Calculated properties

We ran HSE06 on CsCe2AgS5 (I4/mcm) and found that its computed smallest direct gap is 1.17 eV and its computed band gap including spin-orbit coupling is 0.99 eV.
We ran r2SCAN+rVV10 and HSE06 on Ba2MnSe3 (No. 62) and found that its max. polar LO freq. is 237 cm⁻¹.
When Rh3SbTe5 (No. 8) is calculated with r2SCAN+rVV10, the net spin moment is 0.00 Bohr magnetons per atom.
When Sn in Ni at 400 K is calculated with r2SCAN, the ΔG_seg (bulk → GB) is -0.737 eV, the solute segregation energy at the strongest trapping site is -1.015 eV and the volume change per solute atom is 8.635 Å^3.
When Ta3SeBr6Cl (No. 156) is calculated with HSE06, the computed E_gap is 1.53 eV.
We ran r2SCAN+rVV10 on TaS2(0001) on InGaZnO4(11-20) and found that its minimum distance across the interface d_min is 2.80 Å and its interface dipole is -0.02 eV.
We ran r2SCAN+rVV10 on a-Al0.49Si0.34La0.17O1.477N0.128 (remark: a learned potential made the glass) and found that its density d is 3.61 g/cm³.
We ran MS0 on Ta2IrGe2 (P4/mbm) (remark: doubtful: it includes the strain energy of another functional's geometry) and found that its formation enthalpy is -0.23 eV atom⁻¹.
When ZrTaW2C4 (010) (No. 11) (film thickness 7.8 Å) is calculated with r2SCAN, the workfunction is 3.96 eV.
We ran r2SCAN on Fe4CoB2P (No. 140) and found that its cell volume per atom is 9.5 A^3/atom.
We ran HSE06 on CaLaAu2As2 (No. 164) and found that its computed E_gap is 0.00 eV.
We ran r2SCAN on Pb2CuPuS5 (No. 36) and found that its DOS(EF) (with SOC) is 0.37 per eV per atom.
When Ni2InAs (No. 57) is calculated with r2SCAN, the shear modulus μ is 42.9 GPa, the Young's modulus is 116 GPa, the Poisson ratio (ν) is 0.35, the ρ_calc is 8.29 g/cm³, the bulk modulus is 130 GPa and the universal anisotropy index A^U is 1.3.
We ran r2SCAN on La2ZnHfO6 (No. 148) and found that its distance to the convex hull is 50 meV per atom, its cohesive energy per atom is 6.59 eV atom⁻¹, its ρ_calc is 7.77 g/cm³ and its SOC-corrected formation energy is -3.314 eV atom⁻¹.
When K8Ag8Mg8HfSn7O32 (No. 1) is calculated with r2SCAN+rVV10, the compression modulus is 113 GPa.
When O-site Cl in LuBiO3 (No. 15) (8f site, fractional coordinates 0.17, 0.46, 0.37) is calculated with r2SCAN with HSE06 band edges, the zero-phonon transition energy for hole capture by the q = 0 defect is 3.20 eV, the E_rel (h⁺ capture at q = 0) is 1.41 eV, the ⟨ħω⟩ (h⁺ capture, initial q = 0) is 31 meV, the classical activation barrier to radiationless hole capture at a centre of charge 0 is 0.57 eV, the emission peak energy for radiative hole capture in charge state 0 is 1.80 eV and the 300 K emission peak width (FWHM) for capture of a VBM hole by the 0 charge state is 0.67 eV.
When V2Mn3Al (10-13) (No. 164) is calculated with r2SCAN, the specific surface energy is 2.26 J/m².
We ran r2SCAN on Al2TeS4 (I4/m) and found that its Vzz(S) is -5.53 ×10²¹ V/m², its EFG asymmetry parameter η at the S site is 0.87, its modulus of the sulfur nuclear quadrupole coupling e²Qq/h is 9.28 MHz and its highest pure quadrupole resonance frequency of sulfur is 5.19 MHz.
When CdI2-type SiS2 (P-3m1) is calculated with rVV10 (remark: doubtful: two programs disagree under rVV10), the hole effective mass (harmonic mean over directions) is 1.113 mₑ.
We ran r2SCAN on ordered CaMg0.8Zn0.2 (No. 123) and found that its formation enthalpy is -0.10 eV atom⁻¹.
We ran BEEF-vdW on Rb2AgVS4 (No. 70) and found that its cell volume per atom is 30.4 A^3/atom. When it is measured, the volume is 28.16 Å³/atom (diffraction).
When K4YAc3O8 (No. 166) is calculated with r2SCAN, the hole effective mass mh* in the (001) plane is 1.2 mₑ and the effective hole mass along the crystallographic c axis is 5.7 mₑ.
We ran HSE06 + SOC on p-type conduction in Ga2GeSe (No. 122) and found that its Seebeck coefficient at 600 K and a carrier concentration of 1e+18 cm⁻³ is 634 μV K⁻¹, its Seebeck coefficient at 600 K and a carrier concentration of 1e+19 cm⁻³ is 437 μV K⁻¹, its Seebeck coefficient at 600 K and a carrier concentration of 1e+20 cm⁻³ is 251 μV K⁻¹ and its Seebeck coefficient at 600 K and a carrier concentration of 1e+21 cm⁻³ is 102 μV K⁻¹.
We ran r2SCAN on NaYS2 (R-3m) and found that its distance to the convex hull is 0.0 meV per atom, its cohesive energy per atom is 4.92 eV atom⁻¹ and its ρ_calc is 3.22 g/cm³.